Simulation summary

* alpha-NaFeO2-type BiKS2, interstitial H (H_i), at the allowed chemical potentials that minimize its formation energy: r2SCAN+rVV10 with HSE06 band edges energy of formation for net charge +1 with the electron chemical potential at the VBM -0.14 eV, energy of formation for net charge -1 with the electron chemical potential at the VBM 3.64 eV
* rhombohedral Sc2Rb3F9 (space group R-3c): r2SCAN electron effective mass for density of states calculations 11 m₀, effective conduction band density of states (300 K) 9.4e+20 cm⁻³, energy of the next conduction band above the lowest one 0.04 eV, effective mass of holes 10 m₀, effective hole mass for density of states calculations 9.3 m₀, effective valence band density of states (300 K) 7.2e+20 cm⁻³
* RuZn7 (space group Fm-3m): r2SCAN principal EFG component V_zz at the Ru site 0.00 ×10²¹ V/m²
* orthorhombic C2HCuN4O2 (space group P2_12_12_1): r2SCAN+rVV10 shifted to the HSE06 gap refractive index in the long-wavelength limit 2.13, ε_∞ 4.55, n at 589 nm 3.36, optical anisotropy Δn in the long-wavelength limit 0.286, optical anisotropy Δn (589 nm) 0.862, direct optical absorption onset E_onset at 1 μm⁻¹ 2.01 eV
* rhombohedral GaYF6 (space group R-3): PBEsol (remark: doubtful: two programs disagree under PBEsol) isotropic aggregate V_P 3.156 km/s
* tetragonal Cu3NiY2Ge4 (space group P-4m2): r2SCAN E_f -0.54 eV per atom
* hexagonal Ni6MgAs4 (space group P-6m2): r2SCAN Ni-3d N(E_F) per eV per Ni atom 0.60, As-4s N(E_F) per eV per As atom 0.055, As-4p N(E_F) per eV per As atom 0.36
* CaO (001) with a Nb (110) overlayer: r2SCAN+rVV10 (remark: this method failed a lab check: a work of adhesion's change between two substrates) interface separation energy 1.16 J/m², work of adhesion (capped at twice the metal surface energy) 1.16 J/m², Young contact angle θ_Y 122 °
* monoclinic InPtTi4 (space group C2/m): r2SCAN principal EFG component V_zz at the In site -9.50 ×10²¹ V/m², EFG asymmetry (In) 0.62, magnitude of e²qQ/h at the In site 177 MHz, maximum indium nuclear quadrupole resonance (NQR) frequency 28.6 MHz
* monoclinic Sr2NiB2O6 (space group C2/m): r2SCAN+U first-neighbor distance r(B–O) 1.37 Å, first-neighbor distance r(Ni–O) 2.07 Å, first-neighbor distance r(Sr–O) 2.57 Å
* tetragonal PtRh2Zr (space group P4/mmm): r2SCAN shear modulus 129 GPa, E-modulus 327 GPa, transverse contraction ratio 0.27, theoretical density 13.2 g/cm3, bulk modulus 237 GPa, elastic anisotropy index Aᵁ 0.26
* cubic GaCuGe (space group F-43m): PET-OMAD-S (machine-learned potential) volume per atom 16.2 A^3/atom
* cubic AuNi4Dy (space group F-43m): r2SCAN absorption cross section per unit volume of a small sphere in water from 400 to 700 nm 20 μm²/μm³, absorption cross section per unit volume of a small sphere in water from 700 to 1350 nm 3.6 μm²/μm³
* Ta0.75Hf0.25Al3 (space group I4/mmm), random mixed crystal: r2SCAN volume per atom 16.0 A^3/atom
* hexagonal SnAs (space group P6_3/mmc), temperature: 300: r2SCAN+rVV10 relative weight of four-phonon processes in the scattering of heat-conducting phonons at 300 K (r2SCAN Boltzmann transport) 14.2 %, thermal-conductivity-weighted median phonon mean free path at 300 K from r2SCAN BTE calculations 154.6 nm, κ_L enhancement of the isotopically pure crystal over natural abundance at 300 K in r2SCAN with van der Waals interactions 6.2 %
* rhombohedral SnHgK2I6 (space group R3): r2SCAN+rVV10 E_f -0.89 eV per atom
* orthorhombic Ag2La2Sr (space group Cmcm): r2SCAN ε′(633 nm) -7.8, ε_2 at 633 nm 11
* monoclinic In5Bi3S12 (space group C2/m), N incorporated on the S sublattice (NS), atomic position 4i: 0.19, 0, 0.35: r2SCAN with HSE06 band edges luminescence band width at 300 K for capture of an electron by the defect with charge 0 0.49 eV
* orthorhombic YbSmS3 (space group Cmcm): HSE06 (remark: 4f moments left out) largest absolute integrated magnetization in any Yb atomic sphere 0.97 μB
* 4H-SiC (000-1) covered by ZrRu2: r2SCAN specific interfacial energy 0.88 J/m²
* tetragonal Zr3GeO8 (space group I-42m), under 1.5 GPa pressure: rigid-ion Morse (force field) volume per atom 11.0 A^3/atom; vs experimental value: Zr3GeO8 (I-42m) at ambient pressure: volume 10.91 Å³/atom (diffraction)
* NiAs-type ScTe (10-12): r2SCAN surface energy σ 0.72 J/m²
* trigonal RbPSe3 (space group P3_121): r2SCAN with spin–orbit coupling energy separation of the spin-split valence bands 14 meV, CB spin splitting 0.00 meV, linear spin-splitting coefficient of the conduction band 0.16 eV Å
* monoclinic FeSc2C2 (space group C2/m): r2SCAN max. atomic moment 2.01 μB, μ_0M_s 0.00 T, magnitude of the spin polarization at the Fermi level 0.00 %, E(lowest non-FM order) − E(FM) -165 meV per magnetic atom
* InAlPSb (space group P2221): HSE06 lattice parameter a 6.015 Å, unit cell dimension b 6.023 Å, c-axis lattice parameter 6.000 Å, theoretical density 4.500 g/cm3, mean nearest-neighbour distance 2.528 Å, average distance d_avg from In to the 4 nearest atoms 2.679 Å
* monoclinic Mo3S5Te (space group Cm): mBEEF conduction-band effective mass 0.81 m₀
* monoclinic NbLaBa2O6 (space group C2/m), F incorporated on the O sublattice (FO), atomic position 4i: 0.27, 0, 0.2: r2SCAN with HSE06 band edges (remark: further charges may be stable) transition level ε(0/+) measured from the VBM 4.22 eV
* tetragonal NiCaSiN (space group P4/nmm): r2SCAN L* value 65, a* coordinate in CIELAB color space -1, CIELAB b* 4, chroma C* 4
* rhombohedral Ni3Pt (space group R-3m): r2SCAN lattice parameter a 2.613 Å, c-axis lattice parameter 24.66 Å, theoretical density 12.68 g/cm3, mean nearest-neighbour distance 2.495 Å, smallest first-neighbour distance of nickel 2.456 Å, maximum first-shell Ni–neighbour separation r_max 2.645 Å
* MgZn3O4 (space group Pmn21), interstitial Mg: r2SCAN with HSE06 band edges (remark: further charges may be stable) transition level ε(+/2+) measured from the VBM 2.97 eV, transition level ε(+/2+) measured down from the CBM 0.23 eV, transition level ε(0/+) measured from the VBM 3.15 eV, transition level ε(0/+) measured down from the CBM 0.06 eV
* orthorhombic TaCu2LiSeS3 (space group Imm2): r2SCAN volume per atom 23.3 A^3/atom
* monoclinic AuMnSb2 (space group Pm): r2SCAN μ_0M_s 0.52 T, spin polarisation at the Fermi level 0.0 %